First-principles data

crystal; symmetry; system; method; result; measured
ZnTe:P,Cl with 1% ZnSe ([P] = 10^19.85 cm⁻³, [Cl] = 10^16 cm⁻³, growth temperature 1000 °C, anion share 0.45); -; -; VASP (PBEsol); "log10 of the free hole concentration p in cm⁻³ 19.85; acceptor ionisation energy 0.0453 eV; decimal logarithm of the solubility in atoms per cubic centimetre 20.17; dopant chemical potential relative to saturation -0.181 eV"; -
CaMgTl2; Fm-3m; -; r2SCAN; enthalpy of formation -0.33 eV/atom; -
zinc-blende InP; F-43m; -1% uniaxial strain along [111]; SCAN; mean atomic volume 25.3 Å^3/atom; unstrained InP (F-43m): volume 25.03 Å³/atom (diffraction)
Br2Gd2P; P-3m1; -; r²SCAN+rVV10; "largest atom-resolved magnetic moment 7.02 μ_B; magnetic polarization J 0.00 T; spin polarization ratio at the Fermi energy (absolute value) 0.0 %; energy of the lowest non-ferromagnetic order relative to the ferromagnetic state -10 meV per magnetic atom"; -
N3Nd3OSr; P4/mmm; temperature: 600, doping: 20; a relaxation time of 10 fs in r²SCAN with spin-orbit coupling; "peak thermoelectric power factor (PF) for electrons at 600 K with a constant relaxation time of 10 fs 9.7 μW/(cm K²); (S²σ)_max for hole doping (CRTA, τ = 10 fs, T = 600 K) 64.1 μW/(cm K²)"; -
PSbTe3; R3m; -; an independent-particle absorption spectrum (r²SCAN+rVV10, shifted to HSE06's gap); "photovoltaic efficiency limit for an absorber thickness of 50 nm 9.5 %; birefringence at 589 nm 1.069; real refractive index (589 nm) 4.63; computed absorption onset relative to the band gap 0.01 eV"; -
AlGeLi3O5; C2/c; -; r²SCAN, of the electrons alone, at long wavelengths; "refractive index 1.834; birefringence δ 0.045"; -
lithium hexaboride; Cmmm; -; PBE; "ρ 2.29 g/cm³; decomposition energy (negative if stable) -23 meV/atom; cohesive energy E_c 5.75 eV/atom"; -
B2SnZr2; R-3m; -; r2SCAN; mean atomic volume 15.2 Å^3/atom; -
Co9CuSi6Zr3; P6/mmm; no spin; r2SCAN; "ρ 7.33 g/cm³; cohesive energy E_c 5.29 eV/atom; N(E_F) 0.67 per eV per atom"; -
Ca5N6Si2; C2/c; -; an estimate of Eu²⁺'s light (r²SCAN+U ΔSCF and a learned potential's force constants); "predicted Stokes shift ΔS for Eu²⁺ 0.60 eV; estimated Eu²⁺ emission bandwidth at 300 K 327 meV"; -
AlB2N2P; P3m1; +1.5% biaxial strain in the (0001) plane, other dimensions held; LAK; "E(ε) − E(0) 6.009 meV/atom; mean biaxial stress (tension positive) 6.997 GPa"; -